{"compound": "Ba2LuPaO6", "space_group": "Fm-3m", "method": "HSE", "calculated band gap [eV]": 5.40}
{"compound": "CrMnRh2", "space_group": "P4/mmm", "method": "r²SCAN", "remark": "metallic, and in good metals electrons carry most of the heat", "bulk over shear modulus": 1.81, "longitudinal sound speed [km/s]": 5.61, "transverse sound speed [km/s]": 3.17, "mean sound speed [km/s]": 3.52, "Debye temperature [K]": 439, "minimum lattice thermal conductivity [W/(m K)]": 1.2}
{"compound": "chalcopyrite cadmium germanium arsenide", "experiment": "longitudinal speed of sound 3.78 km/s, Debye temperature 253 K (single crystal)", "method": "vdW-DF2", "longitudinal speed of sound [km/s]": 3.81, "transverse speed of sound [km/s]": 2.13, "Debye temperature [K]": 228}
{"compound": "(100) columbite magnesium niobate surface", "system": "terminated by half a plane of Mg over O, from the bulk band edges", "method": "r²SCAN", "surface electron affinity [eV]": 1.40}
{"compound": "CuNb2O6", "space_group": "P42/mnm", "experiment": "CuNb2O6 (Pbcn): volume 11.26 Å³/atom (diffraction)", "method": "GGA-PBEsol", "volume [Å³ per atom]": 11.3}
{"compound": "MgVRh", "space_group": "P4/nmm", "method": "r²SCAN", "absorption of a small sphere in water (400 to 700 nm) [μm²/μm³]": 11, "absorption of a small sphere in water (700 to 1350 nm) [μm²/μm³]": 2.8}
{"compound": "Na4Au2BiAs", "space_group": "Amm2", "method": "r²SCAN", "quadrupole coupling size (As) [MHz]": 75.6, "highest NQR line (As) [MHz]": 37.9}
{"compound": "C3H5AuClN", "space_group": "P21/m", "system": "pressure: 0.5 GPa", "method": "HSE06+D3(BJ)", "calculated smallest direct gap [eV]": 4.766}
{"compound": "Mg3Ni4Ga2", "space_group": "C2/m", "method": "r²SCAN", "elastic constant (C11) [GPa]": 88.9, "elastic constant (C12) [GPa]": 64.1, "elastic constant (C13) [GPa]": 57.3, "elastic constant (C22) [GPa]": 200, "elastic constant (C23) [GPa]": 75.8, "elastic constant (C33) [GPa]": 146}
{"compound": "K2CrOF5", "space_group": "Cmcm", "method": "r²SCAN+U", "bulk modulus [GPa]": 23}
{"compound": "In6PAs4Sb", "space_group": "P3m1", "method": "PET-MAD-S 1.6 (machine-learned potential)", "lowest optical phonon at the zone centre (negative if imaginary) [cm⁻¹]": 26.75}
{"compound": "Mn8Ga4CN3", "space_group": "P-3m1", "method": "r²SCAN", "volume [Å³ per atom]": 11.8}
{"compound": "Y3Pd2Sn3", "space_group": "P-62m", "method": "r²SCAN", "resistivity times mean free path along worst axis [×10⁻¹⁶ Ω m²]": 25.1}
{"compound": "SrNdGaO4", "space_group": "I4mm", "method": "r²SCAN", "remark": "4f moments left out", "net magnetic moment [μB per atom]": 0.00}
{"compound": "(10-11) Bi8Se3 surface", "space_group": "R-3m", "system": "terminated by Bi over Bi and Se", "method": "r²SCAN+rVV10", "tensile surface stress averaged over directions [N/m]": 0.3}
{"compound": "a-O-La (40 at.% La, balance O)", "system": "nickel-for-lanthanum substitution (Ni_La), site average", "method": "HSE", "remark": "this method failed its lab check; a learned potential made the glass", "transition level above valence band (+1/0) [eV]": 0.95, "transition level below conduction band (+1/0) [eV]": 3.80, "transition level above valence band (0/-1) [eV]": 1.48, "transition level below conduction band (0/-1) [eV]": 3.26, "transition level above valence band (-1/-2) [eV]": 3.39, "transition level below conduction band (-1/-2) [eV]": 1.36}
{"compound": "TaMn2Co3", "space_group": "Cmmm", "method": "r²SCAN with spin–orbit coupling", "spin magnetisation [T]": 1.53}
{"compound": "rhombohedral Bi2Se3", "space_group": "R-3m", "system": "Pb on Bi's site, in the growth that favours it most", "method": "r²SCAN+rVV10 with HSE06 band edges", "formation energy with Fermi level in mid gap [eV]": 0.20}
{"compound": "SrGa4S7", "space_group": "Pmn21", "system": "at 300 K", "method": "r²SCAN", "lattice thermal conductivity [W/(m K)]": 1.0, "isotopically pure lattice thermal conductivity [W/(m K)]": 1.0, "lattice thermal conductivity in 100 nm grains [W/(m K)]": 0.82, "lattice thermal diffusivity [mm²/s]": 0.64, "isochoric heat capacity [MJ/(m³ K)]": 1.60, "heat capacity weighted anharmonic linewidth percent of frequency": 2.9}
{"compound": "Cr3MnRh4", "space_group": "I4/mmm", "method": "r²SCAN", "plasma frequency [eV]": 4.89, "rms Fermi velocity [×10⁵ m/s]": 3.51, "resistivity times mean free path [×10⁻¹⁶ Ω m²]": 8.06, "lowest plasma frequency [eV]": 4.25, "highest plasma frequency [eV]": 5.17, "resistivity times mean free path along best axis [×10⁻¹⁶ Ω m²]": 7.25}
{"compound": "a-Sn0.52Ga0.24Zn0.24O1.64", "method": "r²SCAN+rVV10", "remark": "a learned potential made the glass", "mean Born charge (Ga) [e]": 3.05, "mean Born charge (O) [e]": -2.05, "mean Born charge (Sn) [e]": 4.03, "mean Born charge (Zn) [e]": 2.24}
{"compound": "Sr3Bi2Se6", "space_group": "R-3m", "system": "evaluated at temperature T = 300 K", "method": "r²SCAN+rVV10", "lattice thermal conductivity [W/(m K)]": 1.9, "isotopically pure lattice thermal conductivity [W/(m K)]": 1.9, "lattice thermal conductivity in 100 nm grains [W/(m K)]": 1.5, "lattice thermal diffusivity [mm²/s]": 1.4, "isochoric heat capacity [MJ/(m³ K)]": 1.35, "heat capacity weighted anharmonic linewidth percent of frequency": 2.2}
{"compound": "Nb9Mo7", "space_group": "Pm-3m", "method": "r²SCAN", "bulk modulus [GPa]": 218}
{"compound": "CdHg2S2Se", "space_group": "R3m", "method": "r²SCAN", "lowest optical phonon at the zone centre (negative if imaginary) [cm⁻¹]": 21.01}